Computed values

Compound & Space group & System & Method & Remark & Result & observed \\
\hline
Au$_{3}$Cu$_{8}$ & C2/m, no. 12 & - & r2SCAN meta-GGA & - & minimum copper–gold bond distance d$_{min}$ 2.62 angstrom; nearest-neighbour spacing d(Cu–Cu) 2.62 angstrom & - \\
film of cubic CdSe(100) on chalcopyrite CuInTe$_{2}$(001), fit 2 & - & - & r2SCAN+rVV10 & not checked against measurements & VBM of CdSe relative to CuInTe$_{2}$ -1.30 eV; CBM of CdSe relative to CuInTe$_{2}$ -0.67 eV & - \\
LiP3O8 & C2/m & - & SCAN & doubtful: it includes the strain energy of another functional's geometry & ΔE$_{f}$ -2.29 eV atom⁻¹ & - \\
Bi$_{2}$Ca$_{2}$Ba$_{2}$Se & I4/mmm, no. 139 & - & HSE06 with spin–orbit coupling & - & S$_{undoped}$(300 K) with DOS scattering -300 uV/K; S$_{undoped}$(600 K) with DOS scattering -181 uV/K; S$_{undoped}$(900 K) with DOS scattering -112 uV/K & - \\
VTiCAs & P6$_{3}$mc, no. 186 & - & r2SCAN meta-GGA & - & maximum ρλ over the transport axes 33.9 ×10⁻¹⁶ Ω m² & - \\
Zn$_{5}$Ni$_{3}$ & Cmmm, no. 65 & - & r2SCAN meta-GGA & - & average Ni Bader charge -0.26 e; average Zn Bader charge 0.16 e & - \\
La2PdCu3Ge4 & P-4m2 & - & r2SCAN meta-GGA & - & reflectance at a wavelength of 450 nm 49 %; reflectance at a wavelength of 550 nm 52 %; reflectance at a wavelength of 633 nm 49 %; reflectance at a wavelength of 650 nm 49 % & - \\
Pt$_{4}$HfSc$_{3}$ & Pmmm, no. 47 & - & r2SCAN meta-GGA & - & minimum hafnium–platinum bond distance d$_{min}$ 2.78 angstrom; minimum scandium–platinum bond distance d$_{min}$ 2.83 angstrom & - \\
Rh$_{9}$FeNb$_{2}$ & P4/mmm, no. 123 & - & r2SCAN meta-GGA & - & density of states at the Fermi energy 0.61 per eV per atom & - \\
NaLi3(NH2)4 & I-4 & holes & HSE06 with spin–orbit coupling & - & maximum power factor per unit relaxation time (PF/τ) at 300 K 27 ×10¹⁰ W/(m K² s); maximum power factor per unit relaxation time (PF/τ) at 600 K 39 ×10¹⁰ W/(m K² s); maximum power factor per unit relaxation time (PF/τ) at 900 K 40 ×10¹⁰ W/(m K² s) & - \\
rhombohedral GeSb$_{2}$Te$_{4}$(0001) on top of monoclinic SrSiO$_{3}$(10-1) & - & - & r2SCAN+rVV10 & - & work of separation (WoS) 0.31 J m⁻²; shortest distance across the interface 3.03 angstrom; interface dipole 0.10 eV & - \\
SbI$_{3}$/HfS$_{2}$ van der Waals heterostructure & - & - & r2SCAN+rVV10 & - & E$_{b}$ 11.2 meV Å⁻²; d$_{int}$ 3.54 angstrom; interface dipole -0.0803 eV & - \\
Cd$_{4}$SeS$_{3}$ & R3m, no. 160 & S vacancy, 3a (0, 0, 0.56) & DD-RSH-CAM & further charges may be stable & (+2/0) thermodynamic transition level above the valence band edge 1.47 eV; (+2/0) thermodynamic transition level below the conduction band edge 0.76 eV & - \\
WPd6Cu5 & Cmmm & - & r2SCAN meta-GGA & - & interband contribution to ε$_{2}$ at 3 eV 15; interband contribution to ε$_{2}$ at 5 eV 5.9 & - \\
rutile CrO$_{2}$ & - & - & vdW-DF3-opt2 & - & local spin moment on Cr 1.73 Bohr magnetons & - \\
ZnHg$_{5}$S$_{2}$Te$_{4}$ & P3m1, no. 156 & - & SevenNet-0 (machine-learned potential) & - & average volume per atom 32.3 Å3/atom & - \\
Li$_{3}$KB$_{4}$O$_{8}$ & R-3, no. 148 & - & r2SCAN meta-GGA & - & average volume per atom 10.0 Å3/atom & volume 10.05 Å³/atom (296 K, diffraction) \\
IrSrIO$_{6}$ & P312, no. 149 & - & r2SCAN meta-GGA & - & theoretical smallest same-k valence-to-conduction gap with SOC 1.26 eV & - \\
K2EuBr4 & Pbam & - & r2SCAN+rVV10 & - & E$_{hull}$ 16 meV/atom; cohesive energy per atom 3.58 eV atom⁻¹; mass per unit volume 3.72 g/cc & - \\
CaLa2Ga & Cmcm & - & r2SCAN meta-GGA & - & average Ca Bader charge 1.15 e; average La Bader charge 0.52 e; average Ga Bader charge -1.98 e & - \\
MgSr$_{3}$O$_{4}$ & Cmmm, no. 65 & - & HSE06 hybrid DFT & - & theoretical bandgap 4.77 eV & - \\
CuTmAsO & P4/nmm, no. 129 & - & r2SCAN meta-GGA & - & mass per unit volume 8.50 g/cc; ΔE vs. competing phases 30 meV/atom; electronic DOS g(E$_{F}$) 0.35 per eV per atom & - \\
Ru$_{2}$Si & Cm, no. 8 & - & r2SCAN meta-GGA & - & average Ru Bader charge -0.33 e; average Si Bader charge 0.67 e & - \\
CoTa$_{3}$Ge$_{2}$C & Fd-3m, no. 227 & - & r2SCAN meta-GGA & - & mass per unit volume 13.19 g/cc; cohesive energy per atom 6.71 eV atom⁻¹; electronic DOS g(E$_{F}$) 0.458 per eV per atom & - \\
PuAgK$_{2}$Cl$_{8}$ & P-1, no. 2 & - & r2SCAN+U & - & net magnetization 0.00 Bohr magnetons per atom & - \\
ZnRh$_{2}$Ge & P4/mmm, no. 123 & - & DFT (PBEsol) & - & lowest optical-branch frequency at the BZ center (negative for an imaginary mode) 99.94 cm^-1; phonon-induced electrical resistivity parallel to the basal plane at 300 K 14.77 uOhm cm; c-axis resistivity due to electron-phonon scattering at 300 K 19.77 uOhm cm; electron-phonon coupling parameter 0.324; electron mean free path at 300 K 11.10 nm & - \\
InSrTlCl$_{6}$ & P-31c, no. 163 & - & r2SCAN+rVV10 & - & effective mass of electrons in the (001) plane 2.0 m₀; m$_{e}$* along c 1.7 m₀ & - \\
MoAg$_{2}$BaS$_{4}$ & I222, no. 23 & - & MACE-MPA-0 (machine-learned potential) & not the ground state; doubtful: it relaxed to a cell whose proportions differ from the given one's by over 8% & lowest optical-branch frequency at the BZ center (negative for an imaginary mode) -44.75 cm^-1 & - \\
MoNi5Rh6 & Cmmm & - & r2SCAN with spin–orbit coupling & - & orbital magnetic moment of molybdenum with spins along c -0.005 Bohr magnetons; Mo orbital magnetic moment (spin quantization axis along a) -0.006 Bohr magnetons & - \\
CuCo$_{4}$Sc$_{3}$ & Im-3m, no. 229 & - & a learned potential, quasi-harmonic to first order, on a structure that the potential relaxed and DFT didn't & - & direction-averaged linear CTE at 300 K (MLIP) 12.7 ×10⁻⁶ K⁻¹; average linear CTE (300–1000 K, MLIP) 13.3 ×10⁻⁶ K⁻¹; mean Grüneisen constant at 300 K using a machine-learned force field 1.66; thermal pressure coefficient αK_T at 300 K (MLIP) 4.56 MPa/K; lattice thermal expansion coefficient (1/a)(da/dT) at 300 K with an ML potential 12.7 ×10⁻⁶ K⁻¹; linear thermal expansion coefficient along the b axis at 300 K from a machine-learned potential 12.7 ×10⁻⁶ K⁻¹ & - \\
Al$_{4}$AgCu$_{3}$Y$_{2}$ & P-4m2, no. 115 & - & r2SCAN meta-GGA & - & number of 3p electrons per aluminum atom in filled states 2.5; centre of gravity of the occupied Al 3p states with respect to the Fermi energy -2.74 eV & - \\
Pu$_{2}$Br$_{3}$F & C2/m, no. 12 & - & r2SCAN+rVV10 & - & spontaneous magnetization 0.80 T; spin polarization at the Fermi level 100 % & - \\